Measured properties

Researchers measured Ti2CuSb3 (P-4m2, Z = 1, diffraction) and found that its volume of the conventional unit cell is 133.1 Å³, or 22.18 Å³ per atom. When Ag2O (cuprite, Pn-3m, 6 atoms per cell) is measured, the volume of the conventional unit cell is 105.2 Å³, or 17.53 Å³ per atom. When Rb2NaCuF6 (cubic elpasolite, Fm-3m, Z = 4) is measured, the volume of the conventional unit cell is 586 Å³, or 14.65 Å³ per atom. Researchers measured Nb3Sn (Pm-3n, Z = 2, diffraction) and found that its volume of the conventional unit cell is 148 Å³, or 18.49 Å³ per atom. When YbNi2Ge2 (tetragonal ThCr2Si2-type, I4/mmm, Z = 2) is measured, the volume of the conventional unit cell is 155.8 Å³, or 15.58 Å³ per atom. When K2PdBr4 (P4/mmm, 7 atoms per cell, diffraction) is measured, the volume of the conventional unit cell is 236.5 Å³, or 33.79 Å³ per atom. When Ta2CdP6O21 (Pnma, 120 atoms per cell, diffraction) is measured, the volume of the conventional unit cell is 1730 Å³, or 14.42 Å³ per atom. When ThSb2 (tetragonal, P4/nmm, Z = 2) is measured, the volume of the conventional unit cell is 172.7 Å³, or 28.79 Å³ per atom.